First-principles data

## ordered HgTe0.5S0.5 in P-4m2
r²SCAN+rVV10 results
hull distance: 53 meV/atom
E_coh: 1.91 eV per atom
DOS at EF: 0.008 per eV per atom
γ_band: 0.036 mJ/(mol K²)
density: 7.76 g/cc
formation energy per atom including spin-orbit coupling: -0.162 eV per atom

## AuScO2 in R-3m
DFT-r2SCAN results
constant-volume heat capacity at 50 K: 20.8 J/(mol K)
constant-volume heat capacity at 100 K: 38.0 J/(mol K)
constant-volume heat capacity at 200 K: 65.2 J/(mol K)
constant-volume heat capacity at 298 K: 80.0 J/(mol K)
constant-volume heat capacity at 600 K: 94.0 J/(mol K)
constant-volume heat capacity at 1000 K: 97.6 J/(mol K)

## Np4PaS10 in I4/m
DFT-r2SCAN results
hull distance: 10 meV/atom
E_coh: 5.47 eV per atom
DOS at EF: 0.36 per eV per atom
γ_band: 12.8 mJ/(mol K²)
density: 7.22 g/cc
formation energy per atom including spin-orbit coupling: -1.893 eV per atom

## TiHf2N in Immm
PBEsol+DMFT results
γ: 5.248 mJ/(mol K²)

## Cd2YAsSe2 in P-3m1
r²SCAN+rVV10, harmonic, at constant volume results
harmonic vibrational heat capacity at 298 K calculated with r2SCAN: 144.6 J/(mol K)

## InBi2Te4 in R-3m
r²SCAN+rVV10, harmonic results
ratio of the frequencies just above and just below the lowest phonon gap in r2SCAN (1 for a gapless spectrum): 1
zero-point energy EZP from r2SCAN phonons: 14.8 meV/atom
phonon entropy at 298 K calculated with r2SCAN: 357.7 J/(mol K)

## Sn2InY in P4/mmm
DFT-r2SCAN results
hull distance: 36 meV/atom
E_coh: 3.72 eV per atom
DOS at EF: 0.42 per eV per atom
γ_band: 4.00 mJ/(mol K²)
density: 7.19 g/cc
formation energy per atom including spin-orbit coupling: -0.461 eV per atom

## InPt5Sc4 in P4/mmm
DFT-r2SCAN results
hull distance: 33 meV/atom
E_coh: 5.86 eV per atom
DOS at EF: 0.44 per eV per atom
γ_band: 10.5 mJ/(mol K²)
density: 11.89 g/cc
formation energy per atom including spin-orbit coupling: -1.136 eV per atom

## PdCoTe4 in P2/m
r²SCAN+rVV10 results
hull distance: 8 meV/atom
E_coh: 3.51 eV per atom
DOS at EF: 0.34 per eV per atom
γ_band: 4.86 mJ/(mol K²)
density: 7.94 g/cc
formation energy per atom including spin-orbit coupling: -0.262 eV per atom

## Ni4Pr3Ge4 in Immm
DFT-r2SCAN results
hull distance: 67 meV/atom
DOS at EF: 0.72 per eV per atom
γ_band: 18.6 mJ/(mol K²)
density: 7.60 g/cc

## Ce3Ni2Ga2 in Pbcm
DFT-r2SCAN results
hull distance: 40 meV/atom
E_coh: 4.35 eV per atom
DOS at EF: 1.30 per eV per atom
γ_band: 21.35 mJ/(mol K²)
density: 7.69 g/cc

## TaMo2VS8 in Pmm2
PBEsol+DMFT results
γ: 13.33 mJ/(mol K²)

## GaAg2Sc in F-43m
DFT-r2SCAN results
hull distance: 75 meV/atom
E_coh: 3.43 eV per atom
DOS at EF: 0.43 per eV per atom
γ_band: 4.00 mJ/(mol K²)
density: 7.75 g/cc

## Ca2Pt7AlP3 in I-4m2
DFT-r2SCAN results
hull distance: 0.0 meV/atom
E_coh: 5.45 eV per atom
DOS at EF: 0.30 per eV per atom
γ_band: 9.2 mJ/(mol K²)
density: 11.99 g/cc
formation energy per atom including spin-orbit coupling: -0.981 eV per atom

## BaCaF5 in Pmmm
DFT-r2SCAN results
hull distance: 63 meV/atom
E_coh: 4.77 eV per atom
DOS at EF: 0.57 per eV per atom
γ_band: 9.31 mJ/(mol K²)
density: 4.44 g/cc

## Ag2CaGe2 in I4/mmm
DFT-r2SCAN results
equilibrium volume at room temperature: 20.73 Å³ per atom
density at room temperature: 6.43 g/cc
bulk modulus without zero-point or thermal effects: 73 GPa
bulk modulus at 0 K: 71 GPa
bulk modulus at room temperature: 68 GPa
Cp(300 K): 125.5 J/(mol K)
measured: volume 20.49 Å³/atom (diffraction)